La5MgRe3O16 (P-1) by r²SCAN -> calculated band gap Eg 0.50 eV
AlB2N3 (P3m1), +2% biaxial strain in the (11-20) plane, other dimensions held by HSE -> calculated band gap Eg 4.37 eV
Ti3Ir4 (I4/mmm) by r²SCAN -> calculated band gap Eg 0.00 eV
K2Pu2VS6 (C2/m) by HSE -> calculated band gap Eg 0.43 eV
Sc6Bi2SbTe3 (C2/m) by HSE03 -> calculated band gap Eg 0.00 eV
PbCl2-type SnCl2 by PBE0 -> calculated band gap Eg 4.66 eV; vs observed: band gap = 3.9 eV (300 K, diffuse reflectance)
Cu4SnS4 (Pnma) by HSE -> calculated band gap Eg 0.58 eV; vs observed: band gap = 0.92 eV
La2Ru3Al (P6_3/mmc) by r²SCAN -> calculated band gap Eg 0.00 eV
orthorhombic CsPbBr3 by r2SCAN+rVV10 -> calculated band gap Eg 2.33 eV
ZnSbAs (P3m1), -1.5% biaxial strain in the (0001) plane by HSE -> calculated band gap Eg 0.00 eV
beta-MoSi2 (P6_222) by GW (G0W0@HSE06) -> calculated band gap Eg 0.36 eV
C40 CrSi2 by DD-r2SCANH -> calculated band gap Eg 0.81 eV; vs observed: band gap = 0.3 eV (approximate value)
Sr6MgW4O18 (P1) by HSE -> calculated band gap Eg 2.00 eV
Pd3Ni, slab model of the (0001) surface, about 9 Å thick by GGA-PBEsol -> calculated band gap Eg 0.00 eV
KTlCdSnTe4 (I222), (010) facet, 12.6 Å film by MS1 -> calculated band gap Eg 1.57 eV
BeCd4SSe4 (R3m) by DD-r2SCANH -> calculated band gap Eg 2.20 eV